formula; symmetry; system; theory; remark; result; lab value
Mn(OH)3·H2O; Pc; -; r²SCAN; -; heat of formation -1.26 eV/atom; -
α-GeTe; -; under 2 GPa; SCAN; -; theoretical minimum vertical band gap 0.330 eV; -
antifluorite Na2Te; -; (001) plane strained biaxially by -2.4%; PET-OMat-S (machine-learned potential); -; "elastic strain energy 4.101 meV/atom; direction-averaged in-plane stress σip (positive for tension) -0.884 GPa"; -
hexagonal La2O2S; P-3m1; gap: HSE06, wavelength: 532, thickness: 500; r2SCAN+rVV10 with independent particles and HSE06's gap, at long wavelengths; -; "static refractive index in the independent-particle approximation 2.16; Δn(ω→0) in the IPA 0.014"; refractive index 2.2 (hexagonal, single crystal)
rhombohedral CrCl3; -; -; LAK; -; largest on-site spin moment 2.945 μB; ordered moment 2.86 μB (single crystal, for Cr, 5.5 K, single-crystal neutron diffraction)
anti-PbCl2-type Cs2Se; -; -; r2SCAN+rVV10; -; theoretical VBM–CBM gap 2.51 eV; -
InGaSbBi; R3m; (1+1) SL; HSE06; -; theoretical VBM–CBM gap 0.00 eV; -
Ni3Si; P63/mmc; -; r²SCAN; -; heat of formation -0.41 eV/atom; Ni3Si (β', cubic, Pm-3m): formation enthalpy -35.5 kcal/mol
RbFeCrF6; I-4m2; -; r2SCAN+U; -; ρ 3.94 g/cc; -
rock-salt CdS; -; -; LDA; doubtful: it includes the strain energy of another functional's geometry; energy relative to wurtzite 73.74 meV/atom; -
ScH3; Fm-3m; -; PBE; -; theoretical VBM–CBM gap 0.00 eV; -
cementite-type Cr3C; -; -; r²SCAN; -; "largest site-resolved magnetic moment 1.24 μB; saturation magnetisation μ_0M_s 0.01 T; magnitude of the spin polarization at the Fermi level 15 %; energy gain of the FM state over the most stable alternative spin configuration -9 meV per magnetic atom"; -